Computed values

Calculations on the (101) surface of BaSr3Bi2O [I4mm] (ending in SrO over Sr and, on the other side, ending in Ba over Bi) with r2SCAN+rVV10 yield an average surface energy of the two slab faces of 0.77 J/m² and an average of the principal surface stresses (mean of both faces, tension positive) of 0.4 N/m.
Calculations on CaHfGeO5 [No. 15] with r2SCAN shifted to the HSE06 gap yield a refractive index (589 nm, nearly ⊥ bc plane) of 1.82, a refractive index for 589 nm light polarised parallel to the b-axis of 1.86 and an index of refraction at 589 nm for light polarized 4° from the c-axis of 1.88.
With MS-B86bl, we obtain for TaPtSi [No. 216] a cell volume per atom of 17.6 A^3/atom.
With DFT-HSE06, we obtain for sodium calcium pyrophosphate (Na2CaP2O7) [No. 2] a calculated Eg of 6.92 eV.
With r2SCAN+SOC, we obtain for MoPt9Sn2 [No. 123] a magnetic polarization J (spin only) of 0.09 T.
Calculations on boron at the silicon position (BSi) in Ca3SiO [No. 62] (at the chemical potential limit most favorable to the defect) with r2SCAN with HSE06 band edges yield a defect formation energy ΔHD,q (q = +1, EF = EV) of 2.36 eV, a defect formation energy ΔHD,q (q = 0, EF = EV) of 2.19 eV and a defect formation energy ΔHD,q (q = -1, EF = EV) of 2.37 eV.
With r2SCAN+rVV10, we obtain for BaSbF [No. 11] a density of states at the Fermi level of 0.087 per eV per atom.
Calculations on the scandium self-interstitial (Sc_{i}) in ScPSe3S [No. 2] (at the chemical potential limit most favorable to the defect) with r2SCAN+rVV10 with HSE06 band edges yield a defect formation energy ΔHD,q (q = +3, EF = EV) of 0.34 eV, a defect formation energy ΔHD,q (q = +2, EF = EV) of 1.02 eV, a defect formation energy ΔHD,q (q = +1, EF = EV) of 1.79 eV and a defect formation energy ΔHD,q (q = 0, EF = EV) of 3.65 eV.
Calculations on Nd3Cu4Ge4 [Immm] with DFT-PBEsol yield a theoretical density of 8.11 g/cm^3, an energy relative to competing phases of -1 meV/atom and a DOS(EF) of 0.22 per eV per atom.
With r2SCAN+D3(BJ), we obtain for β-GaSe [P63/mmc] (+0.75% uniaxial strain along [1-100]) (remark: without LO-TO splitting) a maximum zone-center phonon frequency (no LO-TO splitting) of 310 cm^-1. As measured, unstrained GaSe (hexagonal layered (beta), P63/mmc) has a highest zone-centre phonon of 306.4 cm⁻¹ (single crystal, Raman scattering).
With DFT-r2SCAN, we obtain for Ag6CuSe4 [No. 121] a mean ε2 over 800–2500 nm (interband only, no Drude term) of 5.7.
Calculations on the neutral indium vacancy (VIn) in In2TeS4 [No. 87] (28-atom simulation cell) with DFT-PBEsol yield a net μ_spin per cell of 2.974 μB and a largest local magnetic moment (spin contribution) of 0.192 μB.
Calculations on LaYGe2 [No. 26] with DFT-r2SCAN yield a B0 of 76 GPa.
With r2SCAN with HSE06 band edges, we obtain for MoSi2 on InP(001) (remark: this method failed a lab check: a barrier's change between two contacts on one III–V crystal; this method failed a lab check: a barrier's change between two nitrides or other such compounds on Si or Ge) an electron injection barrier of 0.41 eV and a hole injection barrier of 0.93 eV.
Calculations on CaMg5As4 [No. 164] (biaxially strained by -1.5% in the (10-10) plane) with DFT-r2SCAN yield a min. optical phonon freq. at Γ (imag. as negative) of 65.66 cm^-1.
With PBE0, we obtain for hafnium at the indium position adjacent to tungsten at the indium position (HfIn–WIn) in IGZO (InGaZnO4) [No. 10] (ordered alloy phase) a binding energy for (Hf_{In}–W_{In})^••• from Hf_{In}^• + W_{In}^•• (isolated defects minus complex) of -0.36 eV and a binding energy for (Hf_{In}–W_{In})^•• from Hf_{In}^• + W_{In}^• (isolated defects minus complex) of -0.15 eV.